Calculated properties

compound, symmetry, case, method, remark, calculated band gap [eV], observed
P₄O₈, C2/c, -, HSE06+D3, -, 5.71, -
HoNaK₂Cl₆, P2₁/c, -, r²SCAN+rVV10, 4f levels left out, 6.12, -
Mn5Ir4, I4/mmm, -, r²SCAN, not the ground state, 0.00, -
IrCrTe, Cmcm, -, r²SCAN+D3(BJ), -, 0.00, -
ordered ZnTe₀.₇₅Se₀.₂₅, P4̄3m, -, HSE, -, 2.09, -
PaCaNa₂S₄, P2/m, -, HSE, -, 2.06, -
CoScLiSb, F4̄3m, -, HSE, -, 1.31, -
Zn2P2S6, C2/m, -, BLYP, it relaxed far from the starting structure, 1.78, band gap 3.5 eV
CaLa2Ni4Ga2, C2/m, +0.75% shear strain between [001] and [010], r²SCAN, -, 0.00, -
TiAg, Pm-3m, on the lattice of TiRu, PBEsol+DMFT, -, 0.00, -
beta-Y2NCl3, C2/m, -1.2% uniaxial strain along [010], DFT-LDA, -, 1.92, -
Cs3RbK2As2, P3m1, -, HSE, -, 0.63, -